Crystal  Symmetry  System  Theory  Remark  Result  expt.
tetragonal hafnium(IV) oxide  P4<sub>2</sub>/nmc  [001]–[110] shear strain: +4.5%  DFT-PBEsol  -  E(ε) − E(0) 2.442 meV atom⁻¹; shear stress 1.661 GPa  -
Tb3Ru4Al12  P63/mmc  -  DFT-r2SCAN  -  total magnetic moment without the 4f contribution 0.76 μB per formula unit; magnetization μ₀M without 4f moments 0.028 T; Fermi-level spin polarization in percent (4f moments excluded) 3  -
Ge<sub>7</sub>Se<sub>22</sub>Si<sub>9</sub>Te<sub>62</sub> glass  -  -  r²SCAN+rVV10  a learned potential made the glass  harmonic specific heat at 500 K 0.235 kJ/(kg K); harmonic specific heat at 600 K 0.237 kJ/(kg K)  -
monoclinic CoF<sub>6</sub>InRb  C2/c  -  r²SCAN+U shifted to the HSE06 gap  -  absorption threshold for vertical transitions at α = 1 μm⁻¹ 5.25 eV; calculated excess of the optical onset over the energy gap 1.63 eV; absorption threshold for vertical transitions at α = 10 μm⁻¹ 7.00 eV; linear absorption coefficient (direct transitions, 589 nm) 0.00 per μm; ideal solar cell efficiency for a 0.5 μm thick absorber with direct absorption only 0.0 %  -
monoclinic Cr<sub>2</sub>O<sub>6</sub>Zn  C2/m  -  r²SCAN+U  -  abs(C<sub>Q</sub>) for Cr 29.9 MHz; highest NQR transition frequency for Cr 15.8 MHz  -
Ba2Mg6Al3  P-62m  -  DFT-r2SCAN  -  λ<sub>dip</sub> (reflectance) 590 nm; reflectivity at the dip wavelength 50 %  -
tetragonal Al<sub>4</sub>Co<sub>2</sub>TaTi  P4mm  tantalum-site vanadium, substituted fraction x = 1/4  vdW-DF3-opt1  -  electronic density of states near the Fermi level (within about 0.4 eV) 0.744 states/eV per atom  -
tetragonal BaMnO<sub>4</sub>Sr  I4mm  -  DFT-r2SCAN  -  lattice constant a 3.855 Å; unit-cell edge length c 12.92 Å  -
cubic InPtZr  F-43m  -  PET-OMAD-S (machine-learned potential)  -  polycrystalline longitudinal elastic wave velocity v<sub>l</sub> 3.895 km s⁻¹; shear sound speed (polycrystalline) 1.515 km s⁻¹; θ<sub>D</sub> from elastic constants 183.9 K  -
TaNb14Fe  P4/mmm  -  DFT-r2SCAN  -  magnetic moment 0.06 μB/atom  -
monoclinic C<sub>14</sub>H<sub>13</sub>PS  P2<sub>1</sub>  -  DFT-HSE06  -  calculated band gap 4.21 eV  -
monoclinic F<sub>10</sub>PaRb<sub>4</sub>  C2/m  -  DFT-r2SCAN  -  m<sub>e</sub>* along b 4.2 mₑ  -
rhombohedral BaTiO3  R3m  N on O's site, in the growth that favours it most  r²SCAN with HSE06 band edges  -  energy of defect formation with the Fermi level at the gap centre 1.79 eV  -
trigonal ordered Cs<sub>0.5</sub>K<sub>2.5</sub>Sb  P3m1  -  DFT-PBEsol  -  bulk modulus K 12 GPa  -
hexagonal tungsten(IV) sulfide (0001)  P6<sub>3</sub>/mmc  -  r²SCAN+rVV10  -  surface ionization potential (IP) 5.53 eV  WS2 (R3m): surface ionisation energy = 5.74 eV (film, 1 layer)
L12 NbRu<sub>3</sub>  -  -  DFT-r2SCAN  -  pressure derivative of the highest mode frequency 2.2 cm-1/GPa; Gruneisen parameter of the highest phonon mode 3.23; lowest mode gamma of vibrations at 50 cm-1 or higher 2.7; K<sub>0</sub> 287 GPa  -
cubic OTiY<sub>3</sub>  Pm-3m  constrained to the Y<sub>3</sub>ZrO lattice  DFT (LDA)  -  electronic density of states near the Fermi level (within about 0.2 eV) 1.328 states/eV per atom  -
orthorhombic molybdic anhydride  Pna2<sub>1</sub>  copper at an interstitial site (Cu<sub>i</sub>)  r²SCAN with HSE06 band edges  further charges may be stable  (2+/3+) defect level above the top of the valence band 1.40 eV; (1+/2+) defect level above the top of the valence band 2.39 eV; (1+/2+) defect level below the bottom of the conduction band 0.69 eV  -
tetragonal Ir<sub>2</sub>Rh<sub>3</sub>Zn  P4/mmm  -  DFT-r2SCAN  -  Rh 4d projected DOS at the Fermi level (states/eV per Rh atom) 1.13; Ir 5d projected DOS at the Fermi level (states/eV per Ir atom) 1.30; Zn 3d projected DOS at the Fermi level (states/eV per Zn atom) 0.027  -
monoclinic FLuO<sub>3</sub>Se  P2<sub>1</sub>/m  oxygen-site chlorine (Cl<sub>O</sub>), 2e site at (0.08, 0.25, 0.47), most favorable growth conditions for the defect  r²SCAN with HSE06 band edges  -  ΔE<sub>f</sub>(q = +1) with the Fermi energy at the VBM -0.20 eV; ΔE<sub>f</sub>(q = 0) with the Fermi energy at the VBM 2.03 eV; ΔE<sub>f</sub>(q = -1) with the Fermi energy at the VBM 5.24 eV  -
tetragonal Ge<sub>2</sub>NSc<sub>2</sub>Y<sub>2</sub>  I4/mmm  -  DFT-r2SCAN  -  heat of formation -1.34 eV per atom  -
Rh<sub>2</sub>Si–Si(001) interface, with Er segregation  -  -  r²SCAN with HSE06 band edges  this method failed its lab check; 4f levels left out  electron barrier height 0.60 eV; hole barrier height 0.52 eV  -
hexagonal Rh<sub>12</sub>Si<sub>7</sub>Sr<sub>2</sub>  P-6  -  DFT-r2SCAN  -  shear modulus μ 77.0 GPa; Young's modulus (Y) 203 GPa; Poisson's ratio σ 0.32; ρ 8.43 g/cm³; modulus of hydrostatic compression 184 GPa; A^U 0.46  -
monoclinic Al<sub>8</sub>Mg<sub>3</sub>  C2/m  -  DFT-r2SCAN  -  ε″ (interband, 3 eV) 7.2; ε″ (interband, 5 eV) 1.3  -
MgGa2Te4  I422  at 6 GPa  BEEF-vdW  -  atomic volume 26.6 Å3/atom  -
monoclinic O<sub>4</sub>PdZr  P2/c  neutral oxygen vacancy defect (Vac<sub>O</sub>), O-rich growth conditions  DFT-r2SCAN  -  formation energy E<sub>f</sub> 2.31 eV  -
monoclinic S<sub>2</sub>Sb  C2/m  -  HSE06+D3  -  atomic volume 26.0 Å3/atom  -
triclinic Nb<sub>5</sub>O<sub>16</sub>Ru<sub>3</sub>  P1  neutral oxygen vacancy defect (Vac<sub>O</sub>), O-rich growth conditions  DFT-r2SCAN  -  formation energy E<sub>f</sub> 4.26 eV  -
tetragonal F<sub>6</sub>K<sub>2</sub>NaNi  I4/mmm  -  DFT-HSE06  -  calculated band gap 2.82 eV  -
cubic BiCo<sub>4</sub>Cu<sub>3</sub>O<sub>12</sub>  Im-3  -  r²SCAN+U  -  heat of formation -1.02 eV per atom  -
rhombohedral IOPa  R-3m  -  r²SCAN+rVV10 shifted to the HSE06 gap  -  long-wavelength refractive index 3.74; electronic contribution to the dielectric constant 14.0; 589 nm refractive index 2.47; optical anisotropy Δn in the long-wavelength limit 0.562; optical birefringence at 589 nm 1.371; absorption threshold for vertical transitions at α = 1 μm⁻¹ 0.80 eV  -
cubic Ga<sub>2</sub>HgO<sub>4</sub>  Fd-3m  -  DFT-HSE06  -  calculated smallest direct gap 2.20 eV  -